Task: estimate the r²SCAN+rVV10 result for cubic InAs(110) covered by rhombohedral Ni3Se2(10-11) (remark: this method failed a lab check: work of separation).
Answer: work of separation 0.84 J/m²

Q: What does r²SCAN + spin-orbit coupling give for holes in Ge3F8 (P21/c)?
A: The Seebeck coefficient at 600 K (doping 1e+18 per cm³) is 743 μV/K, the Seebeck coefficient at 600 K (doping 1e+19 per cm³) is 545 μV/K, the Seebeck coefficient at 600 K (doping 1e+20 per cm³) is 347 μV/K and the Seebeck coefficient at 600 K (doping 1e+21 per cm³) is 158 μV/K.

Task: estimate the r2SCAN result for the (100) surface of La3NiPd (C2/m) (ending in La over Pd).
Answer: surface energy 0.6 J/m²

Task: estimate the r2SCAN result for K4SnO3 (Pbca).
Answer: electron mass (along b) 0.79 m_e, electron mass (along a) 0.99 m_e and electron mass (along c) 5.5 m_e

Q: What does TM give for NaAg2BiBrCl5 (P1) (remark: doubtful)?
A: The hole mass (harmonic mean over directions) is 1.806 m_e.

Q: What does r2SCAN give for YGaMoO6 (P2_1)?
A: The volume is 13 Å³ per atom.

Q: What does r2SCAN give for Y2CoSi (Amm2)?
A: The bulk modulus is 72 GPa.

Task: estimate the HSE06 result for LaAuGa2 (R-3m) (+3% biaxial strain in (0001), no Poisson relaxation) (remark: without LO-TO splitting).
Answer: highest zone-center phonon 157 cm⁻¹

Q: What does strained cells' levels (r²SCAN, without spin-orbit coupling) give for ZnInAsTe (R3m)?
A: The electrons' deformation potential is 6.3 eV.

Task: estimate the r2SCAN result for Y2Pd3GaSi4 (P-4m2).
Answer: plasma frequency 4.54 eV, rms Fermi velocity 6.97 ×10⁵ m/s, resistivity times mean free path 17.3 ×10⁻¹⁶ Ω m², lowest plasma frequency 3.38 eV, highest plasma frequency 5.02 eV and resistivity times mean free path along best axis 14.8 ×10⁻¹⁶ Ω m²

Q: What does r²SCAN + spin-orbit coupling give for Ca2MnN2 (C2/m)?
A: The orbital moments (spins along b, Mn) is -0.015 μB.

Task: estimate the r2SCAN result for Ba2Pd3P (Pmm2).
Answer: absorption of a small sphere in water (400 to 700 nm) 20 μm²/μm³ and absorption of a small sphere in water (700 to 1350 nm) 6.4 μm²/μm³

Task: estimate the r²SCAN + spin-orbit coupling result for Pd9PtCu2 (P4/mmm).
Answer: orbital moments (spins along c, Cu) 0.005 μB

Task: estimate the LDA result for P substituting for S (next to 1 Ag, 1 In and 2 Sb) in AgInSbS4 (Imma) (1 in 16).
Answer: density of states within about 0.4 eV of the Fermi level 0.289 states/eV per atom

Task: estimate the r²SCAN with HSE06 band edges result for O on the N site (O_N) in Mg2AsN3 (Cmc2_1) (at (0.15, 0.19, 0.41) on the 8b Wyckoff position).
Answer: emission width at 300 K (hole capture at charge -1) 0.64 eV

Q: What does PET-MAD-S 1.6 (machine-learned potential) give for LaScRu (P4/nmm) (remark: doubtful: it relaxed to a cell whose proportions differ from the given one's by over 8%)?
A: The volume is 23 Å³ per atom.

Q: What does r2SCAN give for Zn4MnSe5 (R3m)?
A: The Curie Weiss temperature is -495 K.

Q: What does AM05 give for B2 NiMn?
A: The volume is 12 Å³ per atom.
In experiments on it, the volume is 13.23 Å³/atom (diffraction).

Q: What does r²SCAN with HSE06 band edges give for Er on Cu's site in Cu2ScGaO4 (P-3m1) (in the growth that favours it most) (remark: further charges may be stable)?
A: The formation energy with Fermi level in mid gap is 4.20 eV.

Task: estimate the HSE06+BSE result for K3H2Br (P-3m1).
Answer: binding energy of the lowest direct exciton 1.153 eV, energy of the lowest bright exciton 3.682 eV and refractive index at 589 nm with excitons 1.926

Q: What does PBEsol give for the double perovskite Sr2CuOsO6(100) surface (10.7 Å thick film) (remark: doubtful)?
A: The work function is 4.7 eV.

Q: What does r²SCAN+rVV10 give for Nb(110) in contact with CaTiO3(001)?
A: The spacing is 1.46 Å.

Q: What does r2SCAN give for YGa on GaN(000-1)?
A: The interface energy is 0.72 J/m².

Q: What does r²SCAN+rVV10 give for Ba2InSbSe5 (Cmc2_1)?
A: The mean Bader basin volume (Ba) is 27.0 Å³, the mean Bader basin volume (In) is 20.2 Å³, the mean Bader basin volume (Sb) is 22.9 Å³ and the mean Bader basin volume (Se) is 34.4 Å³.